LaAu2InO4 [P-3m1] | SevenNet-0 (machine-learned potential) (remark: without LO-TO splitting) | highest phonon wavenumber at q = 0 (without LO–TO splitting): 632 cm⁻¹
Nb4CN3 [Amm2] | SevenNet-l3i5 (machine-learned potential) (remark: without LO-TO splitting) | highest phonon wavenumber at q = 0 (without LO–TO splitting): 640 cm⁻¹
TaCu [Pm-3m] | DFT-PBEsol (remark: without LO-TO splitting) | highest phonon wavenumber at q = 0 (without LO–TO splitting): 152 cm⁻¹
ZnGePAs [R3m], pressure: 4 GPa | DFT-PBEsol (remark: without LO-TO splitting) | highest phonon wavenumber at q = 0 (without LO–TO splitting): 387 cm⁻¹
ordered Mo0.75W0.25O3 [P1] | DFT-PBEsol (remark: without LO-TO splitting) | highest phonon wavenumber at q = 0 (without LO–TO splitting): 1029 cm⁻¹
ordered In0.5Ga1.5O3 [Cm] | DFT-r2SCAN (remark: without LO-TO splitting) | highest phonon wavenumber at q = 0 (without LO–TO splitting): 769 cm⁻¹
ordered Cd0.5Zn0.5O [I-42d] | DFT-r2SCAN (remark: without LO-TO splitting) | highest phonon wavenumber at q = 0 (without LO–TO splitting): 533 cm⁻¹
SrMg2P2 [I4/mmm] | SOGGA11 (remark: without LO-TO splitting) | highest phonon wavenumber at q = 0 (without LO–TO splitting): 345 cm⁻¹
beta-InSe [P63/mmc], +2% biaxial strain in the (0001) plane | rev-vdW-DF2 (remark: without LO-TO splitting) | highest phonon wavenumber at q = 0 (without LO–TO splitting): 210 cm⁻¹; vs observed: unstrained InSe (P63/mmc): highest zone-centre phonon 226.7 cm⁻¹ (single crystal, Raman)
La2MgCrO6 [C2/m] | r2SCAN+U (remark: without LO-TO splitting) | highest phonon wavenumber at q = 0 (without LO–TO splitting): 731 cm⁻¹
TiCuZnSn [Pmmm] | DFT-HSE06 (remark: without LO-TO splitting) | highest phonon wavenumber at q = 0 (without LO–TO splitting): 284 cm⁻¹
Cd3BeSeTe3 [Pmm2], on the lattice of Hg3BeSeTe3 | DFT-HSE06 (remark: without LO-TO splitting) | highest phonon wavenumber at q = 0 (without LO–TO splitting): 446 cm⁻¹